Calculated properties

Formula & Space group & Case & experiment & Theory & Remark & Result \\
\hline
cubic YCoZn$_{4}$ & F-43m & - & - & HSE06 & - & theoretical band gap 0.0 eV \\
tetragonal CaB$_{2}$C$_{2}$ & I4/mcm & - & - & Meep, on r2SCAN with the gap of HSE06 & - & WGP extinction ratio at 248 nm 11.9 dB; wire-grid polarizer transmittance at 248 nm 55 % \\
Nb2Pd9Pt & P4/mmm & - & - & r2SCAN & - & absorption cross section per particle volume (C$_{abs}$/V) for a small sphere immersed in water, 400 to 700 nm 9.1 μm²/μm³; absorption cross section per particle volume (C$_{abs}$/V) for a small sphere immersed in water, 700 to 1350 nm 2.6 μm²/μm³ \\
rhombohedral Ti$_{4}$SnTe$_{8}$ & R-3m & - & - & r2SCAN & - & T$_{MFA}$ 288 K; T$_{CW}$ 286 K; magnon bandwidth 406 meV \\
triclinic CaMgTl$_{2}$BrCl$_{5}$ & P1 & - & - & r2SCAN & doubtful & CBM effective mass 0.47 m0 \\
C11H7N & P21 & at 6 GPa & - & HSE06+D3 & - & theoretical band gap 3.0 eV \\
simple hexagonal Si & - & initial space group Cmcm & Si (Fd-3m): volume = 20.02 Å³/atom (diffraction) & r2SCAN+D4 & - & average volume per atom 15 Å³/atom \\
rhombohedral KCrSe$_{2}$ & R3m & - & - & r2SCAN & - & CBM effective mass 0.52 m0 \\
monoclinic Tl$_{3}$GdI$_{6}$ & C2 & - & - & r2SCAN+rVV10 & - & E_above_hull 27 meV/atom; atomisation energy per atom 3.05 eV atom⁻¹; ρ 5.72 g/cm^3; E$_{form}$ (SOC) -0.987 eV atom⁻¹ \\
monoclinic Ba$_{2}$Ag(PO$_{4}$)$_{2}$ & C2/m & - & - & r2SCAN and HSE06 & - & frequency of the highest polar LO mode 1133 cm-1 \\
D019 Ti$_{3}$In & P6$_{3}$/mmc & -0.5% axial strain in the [1-100] direction & - & PBEsol & - & density of states within about 0.2 eV of the Fermi energy 0.993 states/eV per atom; energy difference ΔE with respect to the unstrained lattice 0.307 meV/atom; uniaxial tensile stress (negative in compression) -0.652 GPa \\
tetragonal Sr$_{2}$ZnN$_{2}$ & I4/mmm & - & - & r2SCAN & - & isochoric specific heat capacity (298 K) 0.401 J/(g K) \\
orthorhombic ordered Ga$_{0.25}$Al$_{0.75}$N & Pmn2$_{1}$ & - & - & r2SCAN & - & electron effective mass along the c axis 0.29 m0; electron effective mass along [100] 0.30 m0; m$_{e}$* along b 0.32 m0 \\
rhombohedral CoAuGe$_{2}$ & R-3m & - & - & r2SCAN & - & Bader volume averaged over Co sites 12.0 Å³; Bader volume averaged over Au sites 20.4 Å³; Bader volume averaged over Ge sites 15.9 Å³ \\
rhombohedral ScPt$_{2}$Zn$_{2}$Ga$_{2}$ & R-3m & - & - & r2SCAN & - & Pt–Ga nearest-neighbor distance 2.52 Å; Pt–Zn nearest-neighbor distance 2.55 Å; Sc–Ga nearest-neighbor distance 2.76 Å \\
monoclinic As$_{2}$SeS$_{2}$ & P2$_{1}$/c & native sulfur interstitial & - & r2SCAN+rVV10 with HSE06 band edges & - & E$_{ZPL}$ (electron capture, initial charge +1) 1.57 eV; reorganisation energy λ for electron capture by a centre of charge +1 0.25 eV; mean phonon energy ħω for electron capture at q = +1 23 meV; lower-bound Huang-Rhys factor for capture of an electron by the defect with charge +1 10.6; classical CC-diagram barrier to nonradiative electron trapping by a defect of charge +1 1.77 eV; PL peak position for radiative electron capture by the +1 charge state 1.32 eV \\